wurtzite CdS (P63mc): calculated and measured properties

Melting point
- calculated, DFT-r2SCAN: 1541 K
- lab: 1750 K (wurtzite, under pressure above 3.85 bar)
- lab: 1480 °C, or 1753 K (approximate)
- lab: 1748 K (handbook value)
- lab: 1500 °C, or 1773 K (approximate)

Shear modulus
- calculated, r2SCAN0: 18 GPa
- calculated, OFR2: 16.2 GPa
- calculated, HSE06+D3: 16.9 GPa
- calculated, SCAN: 17.2 GPa
- calculated, DFT-PBEsol: 17.32 GPa
- calculated, LAK: 17.78 GPa
- calculated, DFT-r2SCAN: 16.89 GPa
- calculated, PET-OMat-S+D3(BJ) (machine-learned potential): 15.85 GPa
- calculated, DFT-HSE06: 18.5 GPa
- calculated, WC: 16.72 GPa
- calculated, SevenNet-0 (machine-learned potential): 13.51 GPa
- calculated, Stillinger-Weber (force field): 41.72 GPa
- calculated, DFT (LDA): 17.97 GPa
- calculated, DFT-PBE: 17.2 GPa
- lab: 15 GPa (hexagonal, polycrystal, 293 K)

Electronic dielectric constant
- calculated, PBE0: 5.05
- calculated, r2SCAN+D4: 5.393
- calculated, DFT-PBEsol: 6.26
- calculated, DFT-r2SCAN: 5.4
- calculated, r2SCAN+rVV10 with independent particles and r2SCAN+rVV10's gap, on the r2SCAN+rVV10 structure: 5.67
- calculated, r2SCAN+rVV10 with independent particles and HSE06's gap, on the r2SCAN+rVV10 structure: 5.21
- calculated, DFT (LDA): 6.43
- calculated, HSEsol: 5.22
- calculated, RPBE: 5.88
- calculated, r2SCAN, on the r2SCAN+D4 structure: 5.39
- calculated, BLYP: 6.36
- calculated, DFT-HSE06: 5.09
- calculated, DFT-PBE: 6.09
- calculated, r2SCAN0: 4.86
- lab: 5.27 (298 K)
- lab: 5.31 (wurtzite)
- lab: 5.4 (wurtzite)
- lab: 5.32

Lattice constant c
- calculated, LAK: 6.859 Å
- calculated, PBE0: 6.768 Å
- calculated, DFT-HSE06: 6.774 Å
- calculated, AM05: 6.73 Å
- calculated, DFT-PBEsol: 6.721 Å
- calculated, revPBE+D3: 6.729 Å
- calculated, DFT-r2SCAN: 6.773 Å
- calculated, optB88-vdW: 6.811 Å
- calculated, revPBE: 6.893 Å
- calculated, DFT-PBE: 6.83 Å
- calculated, r2SCAN+D3: 6.728 Å
- calculated, DFT (LDA): 6.659 Å
- calculated, BEEF-vdW: 6.879 Å
- calculated, SCAN: 6.741 Å
- lab: 6.712 Å (298 K, powder X-ray diffraction)

C44
- calculated, DFT-PBE: 14.94 GPa
- calculated, DFT (LDA): 15.47 GPa
- calculated, SevenNet-0+D3(BJ) (machine-learned potential): 11.5 GPa
- calculated, DFT-PBEsol: 15.01 GPa
- calculated, PBE0: 16.2 GPa
- calculated, r2SCAN+SOC: 14.84 GPa
- calculated, r2SCAN+rVV10 and r2SCAN: 13.8 GPa
- calculated, revTPSS: 13.4 GPa
- calculated, DFT-HSE06: 16.2 GPa
- calculated, Stillinger-Weber (force field): 39.02 GPa
- calculated, r2SCAN+D4: 14.4 GPa
- calculated, DFT-r2SCAN: 14.76 GPa
- calculated, r2SCAN+D3(BJ): 14.15 GPa
- calculated, PBE+D3(BJ): 13.49 GPa
- lab: 14.89 GPa (quoted from Bolef et al.)

Longitudinal speed of sound
- calculated, PET-OMat-S+D3(BJ) (machine-learned potential): 4.092 km/s
- calculated, PBEsol+D3(BJ): 4.206 km/s
- calculated, DFT-PBEsol: 4.187 km/s
- calculated, DFT-HSE06: 4.249 km/s
- calculated, DFT-r2SCAN: 4.2 km/s
- calculated, DFT (LDA): 4.268 km/s
- calculated, DFT-PBE: 4.089 km/s
- calculated, MACE-MPA-0 (machine-learned potential): 3.94 km/s
- calculated, Stillinger-Weber (force field): 4.915 km/s
- calculated, PBE+rVV10L: 4.098 km/s
- calculated, PBE+D3: 4.064 km/s
- calculated, r2SCAN+SOC: 4.193 km/s
- calculated, PET-MAD-S 1.6 (machine-learned potential): 4.14 km/s
- calculated, PET-OMAD-S+D3(BJ) (machine-learned potential): 4.12 km/s
- lab: 4.24 km/s (wurtzite)
- lab: 4.25 km/s (single crystal, low temperature, resonant Brillouin scattering)
- lab: 4.47 km/s
- lab: 4.5 km/s (single crystal, 300 K, piezoelectrically active mode)

Static dielectric constant
- calculated, DFT-PBE: 10
- calculated, HSEsol: 8.41
- calculated, RPBE: 10.4
- calculated, BLYP: 11
- calculated, r2SCANh: 8.58
- calculated, PBE0: 8.59
- calculated, DFT (LDA): 9.46
- calculated, DFT-r2SCAN: 8.91
- calculated, DFT-HSE06: 8.66
- calculated, revPBE: 10.3
- calculated, r2SCAN0: 8.22
- calculated, DFT-PBEsol: 9.6
- calculated, PBE+D3: 9.44
- calculated, B3LYP: 9.33
- lab: 8.9 (300 K)

Lattice constant a
- calculated, DFT-HSE06: 4.172 Å
- calculated, DFT-PBE: 4.2 Å
- calculated, PBE0: 4.167 Å
- calculated, vdW-DF2: 4.293 Å
- calculated, OFR2: 4.136 Å
- calculated, DFT (LDA): 4.086 Å
- calculated, PBE+D3(BJ): 4.136 Å
- calculated, BEEF-vdW: 4.224 Å
- calculated, HSE06+D3: 4.114 Å
- calculated, r2SCAN0: 4.151 Å
- calculated, rVV10: 4.2 Å
- calculated, B3LYP: 4.227 Å
- calculated, DFT-r2SCAN: 4.167 Å
- calculated, DFT-PBEsol: 4.13 Å
- lab: 4.14 Å (hexagonal)
- lab: 4.135 Å (300 K)

Entropy at 300 K
- calculated, DFT-PBEsol: 72.84 J/(K mol CdS)
- calculated, PET-OMAD-S (machine-learned potential): 73.06 J/(K mol CdS)
- lab: 71 J/(mol K) (standard entropy, wurtzite, 298 K)
- lab: 17 cal/(mol K) (standard entropy, 298.16 K)
- lab: 70 J/(mol K) (standard entropy, 298 K)

Hole mobility at 300 K
- calculated, PBEsol on HSE06 bands+SOC: 23.91 cm²/(V s)
- lab: 0.005 m²/(V s), or 50 cm²/(V s) (300 K, pure)
- lab: 48 cm²/(V s) (wurtzite)